Calculated properties

We ran r²SCAN on Co$_4$Ni$_5$ in I4/mmm and found that its interband ε2 (0.5 eV) is 93, its interband ε2 (0.75 eV) is 61, its interband ε2 (1 eV) is 43, its interband ε2 (1.25 eV) is 32, its interband ε2 (1.5 eV) is 26 and its interband ε2 (2 eV) is 21. When CaBi2 in Cmcm is calculated with LAK, the lattice constant a is 4.838 Å, the lattice constant b is 17.708 Å and the lattice constant c is 4.658 Å. When CaBi2 (Cmcm) is measured, a = 4.721, c = 4.619 Å (ZrSi2-type orthorhombic, 273 K, Cmcm setting, powder X-ray diffraction, on the paper's own axes). When YMnCrO6 in P-31c is calculated with r²SCAN+U, the calculated least direct gap is 0.46 eV. When N on O's site in ZnTi(BO3)2 in P21/c (site 4e at 0.48 0.54 0.76) is calculated with r²SCAN with HSE06 band edges, the transition level above valence band (+1/0) is 1.29 eV, the transition level below conduction band (+1/0) is 3.10 eV, the transition level above valence band (0/-1) is 2.06 eV and the transition level below conduction band (0/-1) is 2.32 eV. We ran r²SCAN+rVV10 on MgGaBi$_2$ in P4/mmm and found that its quadrupole coupling size (Ga) is 6.68 MHz, its highest NQR line (Ga) is 3.34 MHz, its field gradient Vzz (Bi) is 26.7 ×10²¹ V/m², its field gradient's asymmetry (Bi) is 0.00, its quadrupole coupling size (Bi) is 273 MHz and its highest NQR line (Bi) is 45.4 MHz. When Rh$_3$Mg$_2$In in P4/mmm is calculated with PBEsol, the volume is 15 Å³ per atom. We ran HSE06 on the (11-20) surface of CsCrSe$_2$ in R-3m (d$_{slab}$ = 7.7 Å) (remark: doubtful: it includes the strain energy of another functional's geometry) and found that its surface energy is 0.3 J/m². When the (102) surface of BaLa$_2$ZnO$_5$ in I4/mcm (terminated by La over O) is calculated with r²SCAN, the outer atoms move out from slab middle (La) is -0.08 Å. When ThNp$_3$S$_4$ in Cmmm is calculated with r²SCAN, the magnetisation is 0.26 T and the spin polarisation at Fermi level is 7 %. We ran HSE06 + SOC on conduction electrons in MgHgSi$_2$As$_4$ in I-4 and found that its Seebeck coefficient at 600 K (doping 1e+18 per cm³) is -373 μV/K, its Seebeck coefficient at 600 K (doping 1e+19 per cm³) is -210 μV/K and its Seebeck coefficient at 600 K (doping 1e+20 per cm³) is -107 μV/K. We ran r²SCAN+rVV10 on 1T'-TaTe2 in C2/m and found that its colour CIELAB (L*) is 69, its colour CIELAB (a*) is 1, its colour CIELAB (b*) is 4 and its colour CIELAB (C*) is 4. When Pd3S4 in Fd-3m is calculated with r²SCAN, the electrons per atom (filled shells, Pd 4d) is 8.7, the band centre from the Fermi level (filled shells, Pd 4d) is -3.92 eV, the electrons per atom (filled shells, S 3p) is 4.4 and the band centre from the Fermi level (filled shells, S 3p) is -4.30 eV.